Simulation summary

compound, space group, method, volume [Å³ per atom], experimental value
trigonal MoCsSeO6, P312, DFT (r2SCAN), 17.0, -
tetragonal NiFeCe2N, P4/mmm, DFT (PBEsol), 16.7, -
Mg2PbSnSe4, Pmm2, DFT (r2SCAN), 24.8, -
trigonal WZnF6, P312, MACE-MPA-0 (machine-learned potential), 13.6, -
hexagonal CrAs, P6_3/mmc, DFT (r2SCAN), 16.7, CrAs (Pnma): volume = 15.57 Å³/atom (diffraction)
TaNiP2, Pnma, DFT (r2SCAN), 13.6, -
Y3Co2Si4, C2/m, DFT (r2SCAN), 17.7, -
Cu3Au, I4/mmm, DFT (r2SCAN), 13.0, Cu3Au (Pm-3m): volume = 13.08 Å³/atom (diffraction)
trigonal Ga2Ni2Ge, P-3m1, DFT (r2SCAN), 13.7, -
SrZn2O3, Immm, rigid-ion Morse (force field), 12.1, -
orthorhombic Ag2GeO3, Imm2, MACE-MPA-0 (machine-learned potential), 15.2, -
C15 Co2Hf, -, r²SCAN+rVV10, 13.5, volume = 13.68 Å³/atom (diffraction)
MgSnPAs, I212121, DFT (r2SCAN), 26.3, -
NbTaAl2, Cmmm, DFT (PBEsol), 16.4, -
tetragonal CuIr2Zr, P4/mmm, DFT (r2SCAN), 15.0, -
cubic RuSrCs2O6, Fm-3m, PET-OMat-S (machine-learned potential), 17.3, -